Computed values

Calculations on Ag1 Cr1 Mo2 O8 [P-3m1, no. 164] with r2SCAN+U yield a formation energy of -1.80 eV per atom.

With r²SCAN, we obtain for N3 P1 Pu3 [R-3, no. 148] a net magnetic moment of 1.71 μB per atom.

Calculations on F6 Na4 Pb1 [Cmcm, no. 63] with r²SCAN yield a calculated least direct gap of 5.56 eV and a calculated band gap with spin-orbit coupling of 4.75 eV.

With r²SCAN, we obtain for NaPbIF2 [Cmcm] a nearest neighbours (Na–F) of 2.30 Å, a nearest neighbours (Pb–F) of 2.42 Å and a nearest neighbours (Pb–I) of 3.49 Å.

Calculations on Al1 Hf1 Sc2 [P4/mmm, no. 123] with GGA-PBEsol yield a volume of 20.7 Å³ per atom.

With HSE06 + SOC, we obtain for p-type conduction in Au1 Se3 Sr1 Y1 [P2_1/m, no. 11] a Seebeck coefficient at 900 K (doping 1e+18 per cm³) of 440 μV/K, a Seebeck coefficient at 900 K (doping 1e+19 per cm³) of 428 μV/K, a Seebeck coefficient at 900 K (doping 1e+20 per cm³) of 234 μV/K and a Seebeck coefficient at 900 K (doping 1e+21 per cm³) of 49 μV/K.

Calculations on a film of tetragonal CoGa3 (100) on cubic cadmium telluride (110) with r2SCAN+rVV10 yield a shortest distance across of 2.58 Å.

With r²SCAN, we obtain for Fe14RhIr [P4/mmm] a states at the Fermi level of 0.63 per eV per atom.

Calculations on Al1 Ga1 Se1 Te3 Zn1 [P1, no. 1] with HSE yield a lowest optical phonon at the zone centre (negative if imaginary) of 64.25 cm⁻¹.

Calculations on Ag1 Cu1 Ga2 [I-4m2, no. 119] with GGA-PBEsol yield a density of states within about 0.2 eV of the Fermi level of 0.345 states/eV per atom, a mean Fermi velocity of 10.17 10⁵ m/s, an elastic constant C11 of 133.0 GPa, an elastic constant C12 of 95.05 GPa, an elastic constant C13 of 79.10 GPa and an elastic constant C33 of 148.0 GPa.

With PET-OMat-S (machine-learned potential), we obtain for Al1 C2 Ge1 Ti4 [P-6m2, no. 187] an elastic constant C44 of 110.3 GPa, a Poisson's ratio (Hill average) of 0.196, a longitudinal speed of sound in a polycrystal of 7.786 km/s, a transverse speed of sound in a polycrystal of 4.787 km/s and an elastic Debye temperature of 656.9 K.

In experiments on Ti3AlC2 (P63/mmc), the shear modulus is 124 GPa (295 K, pulse-echo ultrasound), the Young's modulus is 304 GPa (polycrystal, fine-grained) and the Poisson's ratio is 0.2. With r2SCANh, we obtain for titanium aluminium carbide 312 [P6_3/mmc, no. 194] an isotropic shear modulus of 146 GPa, an isotropic Young's modulus of 343 GPa, an isotropic Poisson's ratio of 0.175, an elastic constant C11 of 400 GPa, an elastic constant C12 of 81.5 GPa and an elastic constant C13 of 73.0 GPa.